Calculated properties

Crystal & Symmetry & Case & Theory & Remark & Result & observed \\
\hline
La$_{5}$Ge$_{2}$P$_{2}$ & Cmce, orthorhombic & - & r2SCAN+rVV10 & - & Ge 4p-band center vs. E$_{F}$ (occupied states) -1.92 eV; phosphorus 3p occupation number per atom 3.8; P 3p-band center vs. E$_{F}$ (occupied states) -2.72 eV & - \\
BiMn2O5 & Pbam & - & HSE06 & - & electronic part of the relative permittivity (ε$_{el}$) 6.48; refractive index (RI) 2.55; double refraction 0.287; sub-bandgap reflectance 0.190; electronic polarizability 14.4 Å³ per formula unit & - \\
FeSi$_{4}$P$_{4}$ & P1, triclinic & Fe monovacancy & r2SCAN with HSE06 band edges & - & number of unpaired electrons in the 0 charge state 0.00; number of unpaired electrons in the -1 charge state 1; number of unpaired electrons in the -2 charge state 0.00 & - \\
orthorhombic BaZnOS (010) on orthorhombic ZnSb (001) & - & - & r2SCAN+rVV10 with HSE06 band edges & - & VBO (BaZnOS relative to ZnSb) -2.30 eV; CBO (BaZnOS relative to ZnSb) 0.42 eV & - \\
Ti$_{5}$S$_{8}$ & C2/m, monoclinic & (20-1) face, outermost layer half a layer of Ti, subsurface 4 S & r2SCAN & - & workfunction 4.0 eV & - \\
FeRh$_{5}$Al$_{6}$ & Immm, orthorhombic & - & PBEsol+DMFT at 600 K with a fixed double counting, paramagnetic & - & E$_{g}$ (DMFT, paramagnetic) 0.0 eV; DMFT quasiparticle mass enhancement m*/m$_{b}$ 1.22; γ$_{DMFT}$ per f.u. 5.3 mJ/(mol K²); maximum root-mean-square z component of the instantaneous local moment in DMFT 1.61 μB; DMFT long-time local moment along one axis in the paramagnetic state, maximum over sites 0.17 μB & - \\
ordered Hf$_{0.5}$Zr$_{0.5}$Ga & C2, monoclinic & -4.5% (100) biaxial strain, out-of-plane dimension fixed & PBEsol & - & density of electronic states g(E) within roughly 0.4 eV on either side of the Fermi level 0.580 states/eV per atom; strain energy per atom 82.03 meV/atom; ⟨σ$_{∥}$⟩ (tension positive) -17.21 GPa & - \\
GaAl$_{3}$P$_{3}$Sb & Amm2, orthorhombic & - & MACE-MPA-0 (machine-learned potential) & - & mean atomic volume 23 Å3/atom & - \\
NbVPt₂ & P4/mmm & - & r2SCAN & - & free-carrier plasma frequency 5.82 eV; rms Fermi velocity ⟨v_F²⟩^(1/2) 6.06 ×10⁵ m/s; electrical resistivity times electron MFP 9.26 ×10⁻¹⁶ Ω m²; ω$_{p}$,min 5.80 eV; maximum plasma frequency 5.83 eV; ρλ product along the best axis 8.88 ×10⁻¹⁶ Ω m² & - \\
Sn2HgS3 & I4/mmm & - & r2SCAN & - & a 3.984 Å; lattice parameter c 17.54 Å; density ρ 6.372 g cm⁻³; ⟨d$_{NN}$⟩ 2.821 Å; minimum nearest-neighbour distance 2.817 Å & - \\
CsBaTmCl$_{6}$ & P-31c, trigonal & - & r2SCAN+rVV10 & 4f levels left out & distance to the convex hull 89 meV/atom; density ρ 3.26 g cm⁻³ & - \\
Ba3Cr2SbO9 & Ama2 & - & r2SCAN+U & - & distance to the convex hull 7 meV/atom; density ρ 6.50 g cm⁻³; formation energy per atom including spin-orbit coupling -2.590 eV atom⁻¹ & - \\
CsNaHfSe$_{3}$ & Cmcm, orthorhombic & - & r2SCAN+rVV10 & - & mean atomic volume 32 Å3/atom & - \\
NbAu2 & Fd-3m & - & PET-OMat-S (machine-learned potential) & - & mean atomic volume 18 Å3/atom & NbAu2 (P6/mmm): volume 16.89 Å³/atom (diffraction) \\
HfZrGe$_{2}$O$_{8}$ & Cmmm, orthorhombic & - & r2SCAN+SOC & - & calculated minimum direct band gap 2.124 eV & - \\
H$_{3}$PO$_{4}$ (phosphoric acid) & P2$_{1}$/c, monoclinic & - & PBE+D3 & - & mean atomic volume 10 Å3/atom & volume 8.67 Å³/atom (295 K, diffraction) \\